First-principles data

TiO$_{5}$S (space group No. 36)
functional: r2SCAN, of the electrons alone
birefringence magnitude: 0.155
RI: 1.909

Pt$_{2}$CsP$_{2}$ (space group No. 139)
functional: r2SCAN
D$_{calc}$: 7.91 g/cm³
crystal binding energy relative to isolated atoms: 4.34 eV atom⁻¹
Fermi-level density of states: 0.40 per eV per atom

PtBaAs$_{2}$ (space group No. 63)
functional: r2SCAN+rVV10
D$_{calc}$: 8.07 g/cm³
crystal binding energy relative to isolated atoms: 4.58 eV atom⁻¹
Fermi-level density of states: 0.03 per eV per atom

W$_{2}$Mg$_{3}$Cl$_{12}$ (space group No. 162)
functional: r2SCAN+rVV10
D$_{calc}$: 3.77 g/cm³
energy relative to the most stable decomposition products: 49 meV per atom
crystal binding energy relative to isolated atoms: 3.86 eV atom⁻¹

CdCl$_{2}$ (space group No. 166), 2D sheet, 2 layers thick
functional: LDA
cleavage energy E$_{cl}$: 0.17 J m⁻²

Ni$_{2}$ZrSi$_{2}$ (space group No. 69)
functional: PBEsol
bulk modulus: 185 GPa

MoCoB (space group Pnma)
functional: PBEsol
atomic volume: 10.0 Å^3/atom
experiment: volume 10.26 Å³/atom (diffraction)

1T-TiS2 (space group P-3m1)
functional: r2SCAN+D4
atomic volume: 19.5 Å^3/atom
experiment: volume 18.96 Å³/atom (diffraction)

CuNb$_{11}$Ti$_{4}$ (space group No. 215)
functional: r2SCAN
atomic volume: 17.4 Å^3/atom

PtGaAl (space group F-43m)
functional: PBEsol
net magnetization: 0.00 Bohr magnetons per atom

MoWO$_{6}$ (space group No. 31), 2D sheet, 2 layers thick
functional: rev-vdW-DF2
cleavage energy E$_{cl}$: 0.28 J m⁻²

Tc$_{3}$ReZr$_{2}$ (space group No. 166)
functional: r2SCAN with the coupling to phonons
electronic heat capacity coefficient γ$_{el}$ (r2SCAN functional): 48.16 mJ/(mol K²)

3R-AgNiO2 (space group R-3m)
functional: PBE
net magnetization: 0.00 Bohr magnetons per atom

CsLi4Au (space group I4/mcm)
functional: r2SCAN
E$_{form}$: -0.18 eV atom⁻¹

CrCaF$_{5}$ (space group No. 15)
functional: PBE
net magnetization: 0.00 Bohr magnetons per atom

AlBAs$_{2}$ (space group No. 115), [100] axis strained uniaxially by +1%
functional: optB88-vdW
atomic volume: 18.8 Å^3/atom

HgZnTe$_{2}$ (space group No. 115)
functional: PBE
calculated energy gap: 0.00 eV

W$_{3}$S$_{5}$Se (space group No. 8), 2D sheet, 2 layers thick
functional: PET-OMAD-S+D3(BJ) (machine-learned potential)
cleavage energy E$_{cl}$: 0.94 J m⁻²

FeCs$_{2}$Br$_{6}$ (space group No. 225)
functional: r2SCAN+rVV10
D$_{calc}$: 4.60 g/cm³
energy relative to the most stable decomposition products: 44 meV per atom
crystal binding energy relative to isolated atoms: 2.97 eV atom⁻¹
Fermi-level density of states: 0.47 per eV per atom

Ga$_{5}$CoU (space group No. 123)
functional: r2SCAN
D$_{calc}$: 8.93 g/cm³
energy relative to the most stable decomposition products: -30 meV per atom
crystal binding energy relative to isolated atoms: 3.86 eV atom⁻¹
Fermi-level density of states: 0.46 per eV per atom
experiment: density 8.88 g/cm³ (HoGa5Co type, single crystal, X-ray density, X-ray diffraction)

PtSeS (space group No. 186)
functional: r2SCAN+D4
D$_{calc}$: 8.19 g/cm³
energy relative to the most stable decomposition products: 13 meV per atom

Ti2TaNbC4 (space group P4/mmm)
functional: r2SCAN
E$_{form}$: -0.93 eV atom⁻¹

PdZr$_{2}$Sb$_{3}$ (space group No. 115)
functional: r2SCAN
net magnetization: 0.00 Bohr magnetons per atom

Tl$_{4}$CsI$_{5}$ (space group No. 12)
functional: PBE
D$_{calc}$: 5.48 g/cm³
energy relative to the most stable decomposition products: 8 meV per atom
crystal binding energy relative to isolated atoms: 2.38 eV atom⁻¹